Laboratory data

| composition | cell volume, experimental |
|---|---|
| Cr3B7ClO13 (Pca21, Z = 4, diffraction) | 895.9 Å³, or 9.33 Å³ per atom |
| CsRe3S4Br2 (P21/c, 40 atoms per cell, diffraction) | 1060 Å³, or 26.49 Å³ per atom |
| C11H2F4O (P-1, Z = 2, 296 K, diffraction) | 398.9 Å³, or 11.08 Å³ per atom |
| TbB6 (Pm-3m, 7 atoms per cell, polycrystal) | 69.1 Å³, or 9.87 Å³ per atom |
| BaNdGaO4 (P212121, Z = 4, diffraction) | 415.8 Å³, or 14.85 Å³ per atom |
| EuCrO4 (I41/amd, Z = 4, diffraction) | 330.2 Å³, or 13.76 Å³ per atom |
| LiFeP2H2O6 (I-42d, Z = 8, 293 K, diffraction) | 1119 Å³, or 11.66 Å³ per atom |
| Na2Ca2C3O9 (Amm2, 32 atoms per cell, diffraction) | 387.9 Å³, or 12.12 Å³ per atom |